Simulation summary

r²SCAN+U gives NiSi(BO3)2 (R-3) an energy above the hull (EAH) of 47 meV per atom and a theoretical density of 4.20 g/cm^3.

DFT (r2SCAN) predicts that Ga$_{3}$Zn$_{4}$AgLa$_{2}$ (P$\bar{4}$m2, No. 115) has an electron occupation of the 5d subshell per lanthanum atom of 2.4, a barycentre of the filled part of the La 5d band referenced to the Fermi energy of -2.10 eV, an electron occupation of the 4f subshell per lanthanum atom of 0.2, a barycentre of the filled part of the La 4f band referenced to the Fermi energy of -1.53 eV, an electron occupation of the 4d subshell per silver atom of 9.8 and a barycentre of the filled part of the Ag 4d band referenced to the Fermi energy of -5.05 eV.

DFT (r2SCAN) predicts that W$_{4}$TaSi$_{10}$ (I4/mmm, No. 139) has a bulk modulus K of 226 GPa.

DFT (PBEsol) predicts that HfSiO$_{4}$ (I4$_{1}$/amd, No. 141) (shear strain of +4.5% between the [110] and [001] directions) has a calculated bandgap energy of 5.31 eV. As measured, unstrained HfSiO4 (amorphous) has a band gap of 6.0 eV.

DFT (r2SCAN) gives Al$_{3}$PtMg (Pnma, No. 62) a real permittivity ε′ at 633 nm of -8.3 and a dielectric loss factor ε″ at 633 nm wavelength of 27.

HSE06 + spin-orbit coupling predicts that positive charge carriers (holes) in Sn$_{3}$BaO$_{4}$ (P$\bar{6}$2c, No. 190) has a max. power factor/τ (T = 300 K) of 8.4 ×10¹⁰ W/(m K² s), a max. power factor/τ (T = 600 K) of 20 ×10¹⁰ W/(m K² s) and a max. power factor/τ (T = 900 K) of 28 ×10¹⁰ W/(m K² s).

DFT (r2SCAN) predicts that Sc2Hf3TaN6 (C2/m) has a N_3d(E$_{F}$) of Sc in states/(eV·Sc atom) of 0.28, a N_5d(E$_{F}$) of Hf in states/(eV·Hf atom) of 0.29, a N_5d(E$_{F}$) of Ta in states/(eV·Ta atom) of 0.94 and a N_2p(E$_{F}$) of N in states/(eV·N atom) of 0.090.

DFT (PBEsol) gives RhNbSi (F$\bar{4}$3m, No. 216) a cell volume per atom of 16.6 Å³ per atom. In the lab, RhNbSi (Pnma) shows a volume of 14.48 Å³/atom (diffraction).